First-principles data

| Crystal | Space group | Case | lab value | Method | Volume [Å³/atom] |
|---|---|---|---|---|---|
| tetragonal GdRhH2 | No. 123 | - | - | r2SCAN meta-GGA | 11.8 |
| tetragonal ScTiN2 | No. 129 | - | - | r2SCAN meta-GGA | 10.4 |
| rhombohedral GeCrTe3 | No. 148 | - | volume = 27.36 Å³/atom (270 K, diffraction) | PBE+D3(BJ) | 26.5 |
| orthorhombic CrSbF8 | No. 20 | - | - | r²SCAN+U | 14.3 |
| K2CuAlP2 | P42/m | - | - | HSE06 hybrid DFT | 25.4 |
| rhombohedral LiBiPoBr2 | No. 160 | - | - | optB86b-vdW | 32.0 |
| antiperovskite MgCNi3 | - | at 6 GPa | - | DFT (PBEsol) | 10.4 |
| hexagonal CaGa2 | No. 194 | - | - | DFT (PBE) | 21.6 |
| antifluorite Na2O | - | - | volume = 14.25 Å³/atom (diffraction) | DFT (PBEsol) | 14.2 |
| orthorhombic MgZnSnO4 | No. 51 | - | - | MACE-MPA-0 (machine-learned potential) | 12.0 |
| monoclinic NaCuRu2O6 | No. 12 | - | - | r²SCAN+rVV10 | 12.6 |
| NaNiO2 | Cmcm | - | NaNiO2 (C2/m): volume = 9.98 Å³/atom (diffraction) | r²SCAN+U | 9.9 |